Computed values

TmPtGa in Pnma, no. 62 by PBEsol, harmonic, at constant volume => harmonic heat capacity at 298 K by PBEsol 72.3 J/(mol K)
YAuSiH in P3̄m1, no. 164 by PBEsol, harmonic, at constant volume => harmonic heat capacity at 298 K by PBEsol 76.4 J/(mol K)
BaSmNi2O5 in P4/mmm by PBEsol, harmonic, at constant volume => harmonic heat capacity at 298 K by PBEsol 188.1 J/(mol K)
SrIn₃Ge in I4mm, no. 107, element: Sr by PBEsol, harmonic, at constant volume => harmonic heat capacity at 298 K by PBEsol 122.0 J/(mol K)
LaAl₂Ge₂ in P3̄m1, no. 164, element: Ge by PBEsol, harmonic, at constant volume => harmonic heat capacity at 298 K by PBEsol 116.0 J/(mol K)
ThPtGe in P6₃mc, no. 186 by PBEsol, harmonic, at constant volume => harmonic heat capacity at 298 K by PBEsol 72.3 J/(mol K)
ScNbSnB₂ in P3m1, no. 156 by PBEsol, harmonic, at constant volume => harmonic heat capacity at 298 K by PBEsol 95.0 J/(mol K)
ThPO₃F₃ in Cc, no. 9 by PBEsol, harmonic, at constant volume => harmonic heat capacity at 298 K by PBEsol 149.6 J/(mol K)
Ho₂RuGa in P4/mmm, no. 123 by PBEsol, harmonic, at constant volume => harmonic heat capacity at 298 K by PBEsol 97.2 J/(mol K)
SmCo₂C₂ in I4/mmm, no. 139 by PBEsol, harmonic, at constant volume => harmonic heat capacity at 298 K by PBEsol 97.5 J/(mol K)
YAu₂Si₂ in I4/mmm, no. 139, element: Au by PBEsol, harmonic, at constant volume => harmonic heat capacity at 298 K by PBEsol 115.5 J/(mol K)
KGa2 in Imma by PBEsol, harmonic, at constant volume => harmonic heat capacity at 298 K by PBEsol 72.9 J/(mol K)
Si₄O₅(PO₄)₂ in P1̄, no. 2 by PBEsol, harmonic, at constant volume => harmonic heat capacity at 298 K by PBEsol 283 J/(mol K)
IrSbS in Pca21, element: Sb by PBEsol, harmonic, at constant volume => harmonic heat capacity at 298 K by PBEsol 67.5 J/(mol K)
cubic PbF₂ by PBEsol, harmonic, at constant volume => harmonic heat capacity at 298 K by PBEsol 70.8 J/(mol K); vs experiment: heat capacity = 74.28 J/(mol K) (fluorite, 300 K)
PdAu4 in I4/m, element: Au by PBEsol, harmonic, at constant volume => harmonic heat capacity at 298 K by PBEsol 122.0 J/(mol K)
AuInO₂ in P6₃/mmc, no. 194 by PBEsol, harmonic, at constant volume => harmonic heat capacity at 298 K by PBEsol 82.0 J/(mol K)
LaNi₂H₅ in Cmm2, no. 35, element: H by PBEsol, harmonic, at constant volume => harmonic heat capacity at 298 K by PBEsol 92.8 J/(mol K)
beta-Li₂TiO₃ in C2/c, no. 15 by PBEsol, harmonic, at constant volume => harmonic heat capacity at 298 K by PBEsol 112.2 J/(mol K); vs experiment: heat capacity = 111.1 J/(mol K) (298.15 K, National Bureau of Standards selected value)
TiTaH₄ in P4/mmm, no. 123, element: H by PBEsol, harmonic, at constant volume => harmonic heat capacity at 298 K by PBEsol 54.6 J/(mol K)
LuPtSn in Pnma, element: Sn by PBEsol, harmonic, at constant volume => harmonic heat capacity at 298 K by PBEsol 72.9 J/(mol K)
Ba₂Y₅Mg₆ in I4/mmm, no. 139, element: Ba by PBEsol, harmonic, at constant volume => harmonic heat capacity at 298 K by PBEsol 311 J/(mol K)
CaPt in Pm-3m by PBEsol, harmonic, at constant volume => harmonic heat capacity at 298 K by PBEsol 47.8 J/(mol K)
Lu₂SnC in P6₃/mmc, no. 194, element: Sn by PBEsol, harmonic, at constant volume => harmonic heat capacity at 298 K by PBEsol 90.0 J/(mol K)
RbCoO₂ in Cmcm, no. 63 by PBEsol, harmonic, at constant volume => harmonic heat capacity at 298 K by PBEsol 81.2 J/(mol K)
AgHg₂AuO₄ in P1̄, no. 2 by PBEsol, harmonic, at constant volume => harmonic heat capacity at 298 K by PBEsol 168.0 J/(mol K)
LiCo₂Ge in Fm3̄m, no. 225 by PBEsol, harmonic, at constant volume => harmonic heat capacity at 298 K by PBEsol 84.4 J/(mol K)
Ir₂ZnAl in P4/mmm, no. 123 by PBEsol, harmonic, at constant volume => harmonic heat capacity at 298 K by PBEsol 91.6 J/(mol K)
LaAcBr₆ in P6̄, no. 174 by PBEsol, harmonic, at constant volume => harmonic heat capacity at 298 K by PBEsol 195.2 J/(mol K)
CaTh₃As₄ in Pm3̄m, no. 221, element: Th by PBEsol, harmonic, at constant volume => harmonic heat capacity at 298 K by PBEsol 191.2 J/(mol K)
Gd₂NiCoO₆ in R3̄, no. 148 by PBEsol, harmonic, at constant volume => harmonic heat capacity at 298 K by PBEsol 201 J/(mol K)
NbBeB in P-6m2 by PBEsol, harmonic, at constant volume => harmonic heat capacity at 298 K by PBEsol 47.7 J/(mol K)